First-principles data

DFT (LDA) predicts that orthorhombic osmium diboride (external pressure of 3 GPa) has a theoretical E_gap of 0.0 eV. Experimentally, OsB2 (orthorhombic, Pmmn) at ambient pressure has a band gap of 0 eV (metallic, no gap). DFT-HSE06 predicts that RbFeRuCl6 [C2] has a theoretical E_gap of 1.0 eV. DFT-HSE06 predicts that Cs6 Cu3 Fe1 S8 Se4 Ta2 [No. 70] has a theoretical E_gap of 0.0 eV. DFT-r2SCAN gives Nb3MoMn8Sn4 [Pm-3m] a theoretical E_gap of 0.0 eV. DFT-r2SCAN gives Ti5Si2C3 MAX phase a theoretical E_gap of 0.0 eV. DFT-HSE06 predicts that Mn3TiO8 [R-3m] has a theoretical E_gap of 3.2 eV. DFT-HSE06 predicts that the calcium cobalt manganese oxide CaCo2Mn4O12 [No. 5] has a theoretical E_gap of 3.3 eV. mBJ predicts that MgCd3Sn2O8 [R-3m] has a theoretical E_gap of 2.3 eV.